compound & symmetry & system & functional & result & experiment \\
\hline
Al₃GaIn₂P₆ & No. 156 & Si_In (site 1 of 2), 1 in 6 & HSE & theoretical max. energy gap near EF 1.785 eV; theoretical energy gap between occupied and unoccupied states 0.000 eV & - \\
rhombohedral perovskite lanthanum gallate & - & - & HSE & theoretical max. energy gap near EF 5.497 eV; theoretical energy gap between occupied and unoccupied states 5.497 eV & LaGaO3 (Pnma): band gap 4.4 eV \\
AlGa₂InS₆ & No. 15 & In_Al⁰, 40-atom cell & HSE & theoretical max. energy gap near EF 2.324 eV; theoretical energy gap between occupied and unoccupied states 2.324 eV & - \\
double perovskite La₂MgGeO₆ & - & Re_Ge, 1 in 4 & HSE & theoretical max. energy gap near EF 3.014 eV; theoretical energy gap between occupied and unoccupied states 3.014 eV; total spin moment ms of the cell 3 Bohr magnetons & - \\
strontium titanate & No. 74 & Sb_Ti, 1 in 6 & r2SCAN+rVV10 & theoretical max. energy gap near EF 2.818 eV; theoretical energy gap between occupied and unoccupied states 0.000 eV & undoped SrTiO3 (Pm-3m): band gap 3.2 eV (bulk) \\
Pb₇S₆Te & No. 166 & Bi_Pb (site 1 of 4), 14.3% Bi & HSE & theoretical max. energy gap near EF 0.560 eV; theoretical energy gap between occupied and unoccupied states 0.000 eV & - \\
KSe & P-62m & Rb dopant on a K site (site 1 of 2), 1 in 18 & HSE & theoretical max. energy gap near EF 1.705 eV; theoretical energy gap between occupied and unoccupied states 1.705 eV & - \\
In8Te3Se4S & Pm & - & HSE06+D3(BJ) & theoretical max. energy gap near EF 1.032 eV; theoretical energy gap between occupied and unoccupied states 1.032 eV & - \\
GaIn₅Se₄S₂ & No. 156 & Vac_S⁰ (site 2 of 2), 36-atom cell & M11 & theoretical max. energy gap near EF 4.993 eV; theoretical energy gap between occupied and unoccupied states 4.993 eV & - \\
Al₃GaSc₂N₆ & No. 99 & Ca_Sc (site 1 of 2), 1 in 8 & r2SCAN+SOC & theoretical max. energy gap near EF 1.119 eV; theoretical energy gap between occupied and unoccupied states 0.000 eV & - \\
HgRb₆S₄ & No. 186 & - & PBE0-1/3 & theoretical max. energy gap near EF 3.741 eV; theoretical energy gap between occupied and unoccupied states 3.741 eV & - \\
vacancy-ordered double perovskite Rb2ZrCl6 & Fm-3m & neutral H interstitial, 36-atom cell & r2SCAN+D3(BJ) & theoretical max. energy gap near EF 3.827 eV; theoretical energy gap between occupied and unoccupied states 0.000 eV & - \\